Within r2SCAN+rVV10, C₆H₁₄N₈O₄S₂ (C2/c) is found to have an energy above the convex hull of 60 meV atom⁻¹, a cohesion energy of 4.42 eV atom⁻¹ and a density ρ of 1.67 g/cc.
NaGe₆ (Cmcm) was studied in GFN1-xTB (tight binding) (remark: doubtful: it relaxed to a cell whose proportions differ from the given one's by over 8%), where its computed energy gap equals 0.0 eV.
CdSiN2 (I-42d) was studied in r2SCAN meta-GGA, where its elastic constant C11 equals 310 GPa, its elastic constant C12 equals 126 GPa, its elastic constant C13 equals 159 GPa, its elastic constant C33 equals 232 GPa, its elastic constant C44 equals 140 GPa and its elastic constant C66 equals 110 GPa.
Within r2SCAN meta-GGA, Y3NiRh2 (P4/mmm) (remark: metallic, and in good metals electrons carry most of the heat) is found to have a K/μ of 2.87, a longitudinal wave velocity of 4.56 km s⁻¹, a shear wave velocity of 2.22 km s⁻¹, an average speed of sound of 2.50 km s⁻¹, a Debye temperature of 275 K and a minimum lattice thermal conductivity of 0.69 W/(m K).
Within r2SCAN meta-GGA, La2Sc2Ge2C (I4/mmm) is found to have a La 5d partial density of states at the Fermi level per eV per La atom of 0.17, a La 4f partial density of states at the Fermi level per eV per La atom of 0.013, a Sc 3d partial density of states at the Fermi level per eV per Sc atom of 0.074, a Ge 4s partial density of states at the Fermi level per eV per Ge atom of 0.001, a Ge 4p partial density of states at the Fermi level per eV per Ge atom of 0.029 and a C 2p partial density of states at the Fermi level per eV per C atom of 0.021.
Within r2SCAN+rVV10, Au(111) on Ta2B(101) (CuAl2 structure) is found to have a work of separation of 3.58 J m⁻², a W_adh (upper limit 2 × metal surface energy) of 2.45 J m⁻², a Young contact angle θ_Y of 0 degrees and an interface spacing of 1.90 angstrom.
Within r2SCAN+U, Rb₃Na₂NpF₉ (P3̄m1) is found to have a Np local moment of 2.57 Bohr magnetons.
Hg₂Sb₃I (C2/c) was studied in r2SCAN+rVV10, where its volume per atom equals 33 Å3/atom.
Rb3Mn2I2Br5 (I4/mmm) was studied in r2SCAN + SOC, where its magnetic anisotropy energy density equals -0.15 MJ/m³ and its magneto-crystalline anisotropy energy E_MCA equals -0.19 meV per magnetic atom.
Within HSE06 hybrid DFT, LiPb₂US₅ (Cmc2₁) is found to have a computed lowest direct bandgap of 1.65 eV.
a (0001)-oriented Nb(SeO₃)F₃ surface (R3̄) was studied in r2SCAN+rVV10, where its surface formation energy equals 0.1 J m⁻².
Within r2SCAN with HSE06 band edges, the point defect Al(Mg) in MgGa₂SiAs₄ (I4̄2m) (in the growth environment that most promotes this defect) is found to have a formation energy (charge +1, Fermi level at VBM) of -0.61 eV and a formation energy (charge 0, Fermi level at VBM) of 0.93 eV.
Within DFT-LDA, the point defect Co(Ni) (site 2 of 2) in TiNi₃Si₈ (R3̄m) (on 1 of 12 sublattice sites) (remark: doubtful: it includes the strain energy of another functional's geometry) is found to have a substitution energy E_sub of -0.8 eV.
Experiment gives Ba3V2O3S4 (P63) a volume of 22.12 Å³/atom (293 K, diffraction). Within r2SCAN meta-GGA, Ba₃V₂O₃S₄ (P6₃) is found to have a volume per atom of 22 Å3/atom.
a (112̄0)-oriented TlO₃Cl surface (R3m) (8.9 Å thick film) was studied in HSE06 hybrid DFT, where its computed energy gap equals 5.3 eV.
BaCuIn2Ge (I4mm) was studied in r2SCAN meta-GGA, where its magnitude of C_Q(Cu) equals 9.04 MHz, its highest nuclear quadrupole resonance frequency of copper equals 4.52 MHz, its principal EFG component V_zz at the In site equals 9.64 ×10²¹ V/m², its η_Q(In) equals 0.62, its magnitude of C_Q(In) equals 180 MHz and its highest nuclear quadrupole resonance frequency of indium equals 29.0 MHz.